{"compound": "PoTi", "space_group": "#194", "expt.": "volume 22.66 Å³/atom (diffraction)", "method": "GGA-PBEsol", "V/N [A^3/atom]": 22.8}
{"compound": "AgHf2", "space_group": "#139", "method": "r²SCAN", "λ_dip (reflectance) [nm]": 570, "reflectance R(λ_dip) [%]": 46}
{"compound": "AgInZr", "space_group": "#216", "method": "r²SCAN", "calculated energy gap [eV]": 0.12}
{"compound": "CoNi2Pt3", "space_group": "#65", "method": "r²SCAN", "V/N [A^3/atom]": 13.2}
{"compound": "C2/c Y2SiO5(20-1) on C2/c Lu2SiO5(20-1)", "method": "r2SCAN+rVV10 with HSE06 band edges", "ΔEv (Y2SiO5 relative to Lu2SiO5) [eV]": -0.117, "ΔEc (Y2SiO5 relative to Lu2SiO5) [eV]": -0.0738}
{"compound": "Ce6OsBr10", "space_group": "P-1", "method": "r2SCAN+U", "total magnetic moment per atom [μB/atom]": 0.00}
{"compound": "C6H9Cl3O", "space_group": "P21/c", "method": "r2SCAN+SOC", "valence-band spin splitting [meV]": 0.00, "linear-in-k valence-band spin-splitting parameter [eV Å]": 0.00, "spin-orbit-induced spin splitting in the conduction band [meV]": 0.00, "spin-splitting parameter α of the conduction band [eV Å]": 0.00}
{"compound": "ZrCuGa", "space_group": "Pnma", "system": "Mn substituting for Cu, 1 in 8", "method": "HSE", "density of states within about 0.4 eV of the Fermi energy [states/eV per atom]": 0.442, "DOS spin polarization near EF [%]": 5.49, "highest spin moment of any atom [μ_B]": 4.086}
{"compound": "Bi3Sc5", "space_group": "#193", "method": "r²SCAN", "elastic modulus c11 [GPa]": 129, "elastic modulus c12 [GPa]": 61.7, "elastic modulus c13 [GPa]": 31.2, "elastic modulus c33 [GPa]": 133, "elastic modulus c44 [GPa]": 33.0}
{"compound": "Cr2Li2O7Pa", "space_group": "#8", "method": "r2SCAN+U", "calculated minimum direct band gap [eV]": 0.35, "calculated SOC-corrected band gap [eV]": 0.22}
{"compound": "NaNi3O5", "space_group": "#62", "method": "r²SCAN", "bulk modulus B0 [GPa]": 131}
{"compound": "Al2AsGa2Sb3", "space_group": "#25", "system": "Pm order", "method": "HSE", "V/N [A^3/atom]": 27.5}